Calculated properties

r²SCAN gives intermetallic ScNi (Pm-3m) a shear elastic modulus of 50 GPa and an E of 130 GPa.
r²SCAN gives intermetallic TaNb2 (I4/mmm) a shear elastic modulus of 40.7 GPa, an E of 114 GPa, a Poisson coefficient of 0.40, a calculated density of 11.3 g/cm3, a bulk modulus B of 185 GPa and a universal elastic anisotropy (A_U) of 0.64.
r²SCAN gives tantalum niobium carbide (TaNb2C3) (I4/mmm) a shear elastic modulus of 223 GPa and an E of 543 GPa.
r²SCAN+rVV10 gives C5H9LiO2 (P21/c) a shear elastic modulus of 6.1 GPa, an E of 15.8 GPa, a Poisson coefficient of 0.30, a calculated density of 1.25 g/cm3, a bulk modulus B of 12.7 GPa and a universal elastic anisotropy (A_U) of 0.88.
r²SCAN+rVV10 gives CaSn2Te4 (Cmcm) a shear elastic modulus of 20.4 GPa, an E of 52.0 GPa, a Poisson coefficient of 0.28, a calculated density of 5.82 g/cm3, a bulk modulus B of 36.9 GPa and a universal elastic anisotropy (A_U) of 0.81.
r²SCAN predicts that Zr4GeSb7 (Pm) has a shear elastic modulus of 60 GPa and an E of 149 GPa.
r²SCAN+rVV10 predicts that lithium bismuth sulfide (Li5Bi4S9) (I4/mmm) has a shear elastic modulus of 31 GPa and an E of 78 GPa.
r²SCAN+rVV10 predicts that barium zinc zirconium sulfide (Ba2ZnZrS5) (Cmc21) has a shear elastic modulus of 27.5 GPa, an E of 70.1 GPa, a Poisson coefficient of 0.27, a calculated density of 4.41 g/cm3, a bulk modulus B of 50.8 GPa and a universal elastic anisotropy (A_U) of 0.62.
r²SCAN gives Ni2B (dinickel boride) (I4/mcm) a shear elastic modulus of 114 GPa and an E of 300 GPa.
r²SCAN predicts that intermetallic Co3Ni (Pm-3m) has a shear elastic modulus of 87 GPa and an E of 230 GPa.
r²SCAN gives Y3SiSe2 (Immm) a shear elastic modulus of 51.4 GPa, an E of 126 GPa, a Poisson coefficient of 0.23, a calculated density of 5.12 g/cm3, a bulk modulus B of 76.2 GPa and a universal elastic anisotropy (A_U) of 0.66.
r²SCAN predicts that nickel germanide (Ni3Ge2) (P-6m2) has a shear elastic modulus of 63 GPa and an E of 169 GPa.
r²SCAN predicts that palladium gold germanide (Pd4Au3Ge) (I4/mmm) has a shear elastic modulus of 24.9 GPa, an E of 71.1 GPa, a Poisson coefficient of 0.43, a calculated density of 14.2 g/cm3, a bulk modulus B of 163 GPa and a universal elastic anisotropy (A_U) of 4.1.
r²SCAN gives intermetallic Zr10MoBi5 (I422) a shear elastic modulus of 50.0 GPa, an E of 130 GPa, a Poisson coefficient of 0.30, a calculated density of 9.23 g/cm3, a bulk modulus B of 107 GPa and a universal elastic anisotropy (A_U) of 0.43.
r²SCAN predicts that intermetallic Sr2PdAu3 (Pmm2) has a shear elastic modulus of 17.9 GPa, an E of 48.8 GPa, a Poisson coefficient of 0.36, a calculated density of 9.64 g/cm3, a bulk modulus B of 52.2 GPa and a universal elastic anisotropy (A_U) of 1.1.
r²SCAN gives hcp elemental cadmium a shear elastic modulus of 23.1 GPa, an E of 59.8 GPa, a Poisson coefficient of 0.29, a calculated density of 8.44 g/cm3, a bulk modulus B of 37.7 GPa and a universal elastic anisotropy (A_U) of 2.1. When Cd (P63/mmc) is measured, the shear modulus is 24 GPa (polycrystal, cast block, average over directions, torsion), the Young's modulus is 49.9 GPa (polycrystal, 291 K, cast, static or longitudinal vibrations), the Poisson's ratio is 0.3 (polycrystal, 295 K), the density is 8.64 g/cm³ (distorted hcp) and the bulk modulus is 46.7 GPa (298 K, isothermal).
r²SCAN predicts that yttrium iron boride (YFe2B6) (Immm) has a shear elastic modulus of 169 GPa, an E of 400 GPa, a Poisson coefficient of 0.19, a calculated density of 5.50 g/cm3, a bulk modulus B of 211 GPa and a universal elastic anisotropy (A_U) of 0.27.
r²SCAN gives Si5As2 (C2/m) a shear elastic modulus of 41 GPa and an E of 101 GPa.
r²SCAN gives intermetallic Eu2IrGa3 (Cm) a shear elastic modulus of 23.5 GPa and an E of 62 GPa.
r²SCAN gives intermetallic ThMg16Al12 (I-43m) a shear elastic modulus of 23 GPa and an E of 60 GPa.
r²SCAN predicts that Mg3N2 (trimagnesium dinitride) (P63/mmc) has a shear elastic modulus of 79.6 GPa, an E of 195 GPa, a Poisson coefficient of 0.22, a calculated density of 2.68 g/cm3, a bulk modulus B of 116 GPa and a universal elastic anisotropy (A_U) of 0.16. As measured, Mg3N2 (cubic, Ia-3) has a density of 2.71 g/cm³ (298 K).
r²SCAN predicts that calcium iridium copper silicide (Ca3Ir2Cu2Si4) (Immm) has a shear elastic modulus of 64.5 GPa, an E of 161 GPa, a Poisson coefficient of 0.25, a calculated density of 6.16 g/cm3, a bulk modulus B of 107 GPa and a universal elastic anisotropy (A_U) of 0.13.
r²SCAN+rVV10 predicts that yttrium scandium telluride (YScTe) (P4/nmm) has a shear elastic modulus of 44.8 GPa, an E of 112 GPa, a Poisson coefficient of 0.25, a calculated density of 5.80 g/cm3, a bulk modulus B of 73.1 GPa and a universal elastic anisotropy (A_U) of 0.93.
r²SCAN predicts that intermetallic La5Mg4Cu (P4/mmm) has a shear elastic modulus of 18.3 GPa, an E of 47.3 GPa, a Poisson coefficient of 0.29, a calculated density of 4.74 g/cm3, a bulk modulus B of 37.3 GPa and a universal elastic anisotropy (A_U) of 1.8.
r²SCAN+U predicts that RbAg2FeV2O8 (P-3) has a shear elastic modulus of 35.1 GPa, an E of 93.9 GPa, a Poisson coefficient of 0.34, a calculated density of 5.07 g/cm3, a bulk modulus B of 92.8 GPa and a universal elastic anisotropy (A_U) of 0.38.
r²SCAN+rVV10 predicts that vacancy-ordered double perovskite cesium titanium(IV) chloride has a shear elastic modulus of 8.3 GPa, an E of 21.3 GPa, a Poisson coefficient of 0.28, a calculated density of 3.34 g/cm3, a bulk modulus B of 16.0 GPa and a universal elastic anisotropy (A_U) of 0.45. Measurements on it find a density of 3.28 g/cm³ (298 K).
r²SCAN gives copper nickel sulfide (Cu4NiS4) (I-42m) a shear elastic modulus of 31 GPa and an E of 83 GPa.
r²SCAN gives intermetallic FeNi7 (Fm-3m) a shear elastic modulus of 103 GPa, an E of 267 GPa, a Poisson coefficient of 0.29, a calculated density of 9.07 g/cm3, a bulk modulus B of 215 GPa and a universal elastic anisotropy (A_U) of 0.83.
r²SCAN+U gives Fe5O4F8 (Cmmm) a shear elastic modulus of 47.7 GPa, an E of 125 GPa, a Poisson coefficient of 0.31, a calculated density of 4.28 g/cm3, a bulk modulus B of 106 GPa and a universal elastic anisotropy (A_U) of 1.9.
r²SCAN gives α-Ti6Sn5 a shear elastic modulus of 61.9 GPa, an E of 156 GPa, a Poisson coefficient of 0.26, a calculated density of 6.80 g/cm3, a bulk modulus B of 107 GPa and a universal elastic anisotropy (A_U) of 0.10.
r²SCAN gives intermetallic HfFeNiAl (F-43m) a shear elastic modulus of 86.0 GPa, an E of 218 GPa, a Poisson coefficient of 0.27, a calculated density of 9.58 g/cm3, a bulk modulus B of 157 GPa and a universal elastic anisotropy (A_U) of 0.09.
r²SCAN predicts that Y2Ag2Se3S (Cm) has a shear elastic modulus of 29.1 GPa, an E of 75.5 GPa, a Poisson coefficient of 0.30, a calculated density of 5.75 g/cm3, a bulk modulus B of 61.6 GPa and a universal elastic anisotropy (A_U) of 0.27.